Simulation summary

monoclinic RbKNaBP2 (C2/m) by r2SCAN+rVV10 shifted to the HSE06 gap → refractive index extrapolated to infinite wavelength 2.17, ε∞ 4.73, n at 589 nm 2.41, birefringence Δn at long wavelengths 0.424, Δn at 589 nm 0.650, Abbe value 5.4
tetragonal Sr-Zn-In-Sn compound Sr2Zn3In4Sn (P-4m2) by r2SCAN meta-GGA → reflectivity at 450 nm 65 %, reflectivity at 550 nm 58 %, reflectivity at 633 nm 60 %, reflectivity at 650 nm 61 %
K3Na2SnP3 (Cmce), Na vacancy, site 8d at 0.08 0 0 by HSE06 hybrid DFT (remark: further charges may be stable) → (0/-) charge transition level above the VBM 0.34 eV, (0/-) charge transition level below the CBM 1.48 eV
monoclinic AgSe2Cl (P21/c) by r2SCAN+rVV10 → enthalpy of formation -0.3 eV atom⁻¹
monoclinic ordered Sn0.25Si0.75 (P2/m) by optPBE-vdW → V/N 24 Å3/atom
triclinic C7H5KO5S (P-1) by r2SCAN+rVV10 → V/N 11 Å3/atom; vs measured: volume = 11.54 Å³/atom (293 K, diffraction)
orthorhombic In2GaBP4 (Pmm2) by DFT (PBEsol) → lowest q = 0 optical phonon frequency ν_opt (minus sign if imaginary) 64.22 cm^-1, lattice thermal conductivity at 300 K, averaged over x, y and z 17.65 W m⁻¹ K⁻¹, average lattice thermal conductivity of the isotopically pure crystal at 300 K 17.86 W m⁻¹ K⁻¹
tetragonal RhAsO4 (I41md) by r2SCAN+SOC (remark: The undoped crystal's own electrons and holes change the coefficient by 10 μV/K or more up to 10¹⁹ per cm³ at 300 K, up to 10²⁰ at 600 K and up to 10²¹ at 900 K, and the second set's often at heavier doping and lower temperature too. Those values, of which some even have their sign reversed, hang on the gap, and on giving electrons and holes the same relaxation time. r2SCAN usually makes a gap too narrow. HSE06 gives these bands a gap of 1.50 eV) → Seebeck coefficient along a at zero doping and T = 300 K -329 μV/K, Seebeck coefficient along a at zero doping and T = 600 K -212 μV/K, Seebeck coefficient along a at zero doping and T = 900 K -174 μV/K, Sc (undoped, 300 K) -64 μV/K, Sc (undoped, 600 K) -104 μV/K, Sc (undoped, 900 K) -117 μV/K
α-Zn3(PO4)2 by r2SCAN meta-GGA → vibrational free energy F_vib at T = 50 K 85 meV per atom, vibrational free energy F_vib at T = 100 K 83 meV per atom, vibrational free energy F_vib at T = 200 K 74 meV per atom, vibrational free energy F_vib at T = 298 K 57 meV per atom, vibrational free energy F_vib at T = 600 K -25 meV per atom, vibrational free energy F_vib at T = 1000 K -186 meV per atom
monoclinic Ca-Mg-Pt-Al compound Ca2MgPt2Al3 (Cm) by r2SCAN meta-GGA → mean Bader charge on calcium atoms 1.37 e, mean Bader charge on magnesium atoms 1.37 e, mean Bader charge on platinum atoms -3.68 e, mean Bader charge on aluminum atoms 1.08 e
triclinic EuNp(PO4)2 (P-1) by r2SCAN+U → mean Eu Bader volume 15.4 Å3, mean Np Bader volume 16.8 Å3, mean P Bader volume 2.7 Å3, mean O Bader volume 13.6 Å3
Cd4HgS4Se (Imm2), (010) surface, 8.3 Å film by HSE06 hybrid DFT → surface energy per unit area 0.3 J m⁻²